Calculations on BaPd₂Zn₂ (I4/mmm) with r2SCAN yield a heat of formation of -0.53 eV atom⁻¹.

Calculations on MnSO₄ (C2/c) with HSE06 (remark: not the ground state) yield a maximum spin magnetic moment on a single atom of 4.616 Bohr magnetons and a median energy of optical transitions of 14.63 eV. When MnSO4 (Cmcm) is measured, the ordered moment is 4.8 μB (for Mn, 4.2 K, neutron powder diffraction).

Calculations on DyTcFe (Imma) with r2SCAN yield a mean formation energy of a set of vacancies of 2.43 eV.

Calculations on Ag₂In₅ (C2/m) with PBEsol yield a unit-cell parameter a of 5.542 angstrom, a unit-cell edge length b of 3.310 angstrom, a c of 17.26 angstrom, a ρ of 8.354 g/cc, a ⟨d_NN⟩ of 2.999 angstrom and a conventional unit-cell parameter β of 97.35 degrees.